Simulation summary

Ti$_2$RuAl (#156); PET-MAD-S 1.6 (machine-learned potential); lowest Γ-point phonon frequency excluding acoustic modes (imaginary reported as negative): 107.0 cm-1
AgInGeSe4 (I-4); r²SCAN, of the electrons alone, at long wavelengths; refractive index: 2.636; refractive index anisotropy (Δn): 0.031
9R-BaMnO$_3$; r²SCAN+U; density: 6.15 g/cc; energy relative to the most stable decomposition products: -27 meV/atom [experimental value: BaMnO3 (β, hexagonal, P63/mmc): density 6.07 g/cm³ (pycnometry)]
Al$_2$Ga$_4$P$_2$As$_3$Sb (#8); GGA-PBEsol; calculated E$_{gap}$: 0.4 eV
SnO (#202); r²SCAN; formation energy per atom: -1.2 eV atom⁻¹ [experimental value: SnO (romarchite, P4/nmm): formation enthalpy -1.481 eV/atom]
La$_2$NiWO$_6$ (#2); r²SCAN+U; formation energy per atom: -2.8 eV atom⁻¹
B1 RbF; PET-OMAD-S (machine-learned potential); Voigt–Reuss–Hill shear modulus: 14.91 GPa; isotropic Young's modulus in the Voigt–Reuss–Hill (VRH) scheme: 38.10 GPa; C$_{11}$: 58.90 GPa; C$_{12}$: 13.38 GPa; C$_{44}$: 11.16 GPa; Poisson's ratio from the Hill-averaged bulk and shear moduli: 0.278 [experimental value: shear modulus 12.74 GPa (rock salt, single crystal, 300 K, Hill average from single-crystal constants, ultrasonic pulse), Young's modulus 33.35 GPa (NaCl structure, polycrystal, 298 K, Voigt-Reuss-Hill average of single-crystal constants, from single-crystal elastic constants), C11 57 GPa (rock salt, single crystal), C12 14 GPa (295 K), C44 9.25 GPa (NaCl structure, single crystal, 298 K, adiabatic, ultrasonic), Poisson's ratio 0.276 (298.15 K)]
ThRhGe (#63); r²SCAN; formation energy per atom: -1.0 eV atom⁻¹
K$_3$Na$_2$Lu$_7$O$_{13}$ (#31), compare: mixture; LDA against the same mixture; LDA decomposition energy (compound minus competing-phase mixture): 34 meV/atom
Li2AuN (F-43m); GGA-PBEsol; formation energy per atom: 0.3 eV atom⁻¹
half-Heusler NaZnSb (F-43m); HSE; formation energy per atom: -0.3 eV atom⁻¹
TaSe$_2$Br$_2$ (#12); r²SCAN+rVV10; density: 6.48 g/cc; energy relative to the most stable decomposition products: 43 meV/atom; cohesive energy: 4.17 eV atom⁻¹
defect chalcopyrite ZnAl$_2$Se$_4$; GGA-PBEsol; effective mass of electrons: 0.18 m_0
CsCu$_2$I$_3$ (#63); r²SCANh; formation energy per atom: -0.8 eV atom⁻¹
Fe2Sn (Fd-3m); GGA-PBE; net spin moment: 1.4 μ_B/atom
Ir$_2$ZnAl (#225); PBEsol, Reuss's bound at 300 K; Reuss lower bound on the bulk modulus at T = 300 K from GGA-PBEsol: 235 GPa
LaNiO3 (C2/m); r²SCAN+rVV10; mean atomic volume: 12 Å³ per atom [experimental value: LaNiO3 (R-3c): volume 11.25 Å³/atom (diffraction)]
C$_5$Si (#156); PBE+D3(BJ); m$_h$* (harmonic average over directions): 0.533 m_0
Ba$_2$BeP$_2$ (#72); GGA-PBE; net spin moment: 0.0 μ_B/atom
ZnGeAs$_2$ (#33); HSE; calculated E$_{gap}$: 1.2 eV [experimental value: ZnGeAs2 (I-42d): band gap 1.15 eV]
MgBrCl (#164); r²SCAN+rVV10; exfoliation energy (E$_{exf}$): 11.4 meV/Å^2
rock-salt CsBr (Fm-3m); GGA-PBEsol; calculated direct band gap: 4.317 eV [experimental value: CsBr (Pm-3m): band gap 7.3 eV]
AuRh(CN)$_2$ (#65); r²SCAN; formation energy per atom: 0.5 eV atom⁻¹
ordered Ba$_{0.5}$Ca$_{0.5}$F$_2$ (#36); r²SCAN; net spin moment: 0.0 μ_B/atom
(11$\bar{2}$0) Sr$_2$N surface (#166), 9.5-Å-thick slab; LDA (remark: doubtful: it includes the strain energy of another functional's geometry); surface energy: 0.9 J m-2
ordered W$_{0.5}$Mo$_{0.5}$Si$_2$ (#74); r²SCAN+SOC (remark: doubtful: it includes the strain energy of another functional's geometry); formation energy per atom: -0.4 eV atom⁻¹
RbICl (#139); HSE; calculated smallest direct band-gap energy E$_g$,dir: 2.94 eV
ScMgCo$_4$ (#216); r²SCAN; mean atomic volume: 13 Å³ per atom
rhombohedral BaTiO$_3$, -4.5% strain applied along the [0001] axis; GGA-PBEsol; cell length a: 5.689 Å; c-axis length: 6.632 Å; density: 6.250 g/cc; ⟨d$_{NN}$⟩: 2.069 Å; average strain perpendicular to the loading direction: 0.702 % [experimental value: unstrained BaTiO3 (P4mm): density 6.08 g/cm³; unstrained BaTiO3 (R3m): a = 5.656, c = 6.953 Å (diffraction)]
CsYW$_2$O$_8$ (#126); HSE; formation energy per atom: -2.6 eV atom⁻¹
Zn2NCl (Ima2); r²SCAN+rVV10; net spin moment: 0.0 μ_B/atom
CdGa$_3$Sb$_4$ (#215); r²SCAN; density: 5.59 g/cc; cohesive energy: 2.61 eV atom⁻¹; density of states at the Fermi level: 0.454 per eV per atom